When C6H7O3F (P212121, 68 atoms per cell, 150 K, diffraction) is measured, the unit-cell volume is 595.4 Å³.
Researchers measured (NH4)2PdBr6 (K2PtCl6 type, cubic, Fm-3m, Z = 4) and found that its unit-cell volume is 1102 Å³.
Researchers measured KNiF3 (perovskite, Pm-3m, 5 atoms per cell) and found that its unit-cell volume is 64.48 Å³.
When Tl2Ba2CuO6 (tetragonal Tl-2201, I4/mmm, Z = 2) is measured, the unit-cell volume is 346 Å³.
When PdO (P42/mmc, Z = 2, diffraction) is measured, the unit-cell volume is 48.43 Å³.
When Cd3Mg (DO19, P63/mmc, Z = 2) is measured, the unit-cell volume is 169.7 Å³.
When C21H17ClFN3O2 (P1, Z = 1, 100 K, diffraction) is measured, the unit-cell volume is 461.9 Å³.
Researchers measured Co2Nb (Cu2Mg type (C15), Fd-3m, Z = 8) and found that its unit-cell volume is 306.2 Å³.
Researchers measured LiGaSi (F-43m, Z = 4, diffraction) and found that its unit-cell volume is 226 Å³.
When C8H4Cu3N7 (C2/c, Z = 4, 298 K, diffraction) is measured, the unit-cell volume is 1008 Å³.
Researchers measured HoRh (Pm-3m, 2 atoms per cell) and found that its unit-cell volume is 38.89 Å³.
Researchers measured HgS (cinnabar type (B9), P3121, 6 atoms per cell) and found that its unit-cell volume is 142.7 Å³.
Researchers measured BiSbO4 (C2/c, 24 atoms per cell, 293 K, diffraction) and found that its unit-cell volume is 308.6 Å³.
When CsAgO (I4/m, Z = 8, diffraction) is measured, the unit-cell volume is 648.2 Å³.
When LuFe2B2 (ThCr2Si2 type, I4/mmm, Z = 2, 298 K) is measured, the unit-cell volume is 113.7 Å³.
When CuC6N8H10Br2Cl2 (P21/c, Z = 2, 293 K, diffraction) is measured, the unit-cell volume is 693.8 Å³.
When Sc2W3O12 (Pbcn, Z = 4, 350 K, diffraction) is measured, the unit-cell volume is 1234 Å³.
Researchers measured CaCu3Ir4O12 (Im-3, 40 atoms per cell) and found that its unit-cell volume is 417.5 Å³.
When HoHSO5 (P21/c, Z = 8, 100 K, diffraction) is measured, the unit-cell volume is 698.2 Å³.
When MoSi2 (tetragonal, I4/mmm, Z = 2) is measured, the unit-cell volume is 80.96 Å³.
Researchers measured LiInSi2O6 (C2/c, 40 atoms per cell, diffraction) and found that its unit-cell volume is 447.8 Å³.
Researchers measured K7CaLu2B15O30 (R32, hexagonal axes, 165 atoms per cell, 296 K, diffraction) and found that its unit-cell volume is 2230 Å³.
When Fe2CuO4 (spinel, Fd-3m, Z = 8) is measured, the unit-cell volume is 590.6 Å³.
When PtTe2 (hexagonal, P-3m1, Z = 1) is measured, the unit-cell volume is 71.91 Å³.
When CaCu3Ge4O12 (Im-3, Z = 2, 295 K, powder X-ray diffraction) is measured, the unit-cell volume is 374.6 Å³.
Researchers measured Co2P2O7 (P21/c, 22 atoms per cell, 173 K, diffraction) and found that its unit-cell volume is 241.8 Å³.
Researchers measured Al3Zr (I4/mmm, 16 atoms per cell, diffraction) and found that its unit-cell volume is 277.4 Å³.
When LaCr2Si2C (P4/mmm, 6 atoms per cell, polycrystal, powder XRD) is measured, the unit-cell volume is 89.64 Å³.
Researchers measured LiC12 (second-stage graphite intercalation compound, P6/mmm, 13 atoms per cell) and found that its unit-cell volume is 112.5 Å³.
When YV6Sn6 (P6/mmm, 13 atoms per cell, single crystal, single-crystal X-ray diffraction) is measured, the unit-cell volume is 243.1 Å³.
When NH13ZnC4P2O6 (P-1, Z = 2, 130 K, diffraction) is measured, the unit-cell volume is 502.7 Å³.
Researchers measured NaCl (Fm-3m, 8 atoms per cell, powder X-ray diffraction) and found that its unit-cell volume is 178.5 Å³.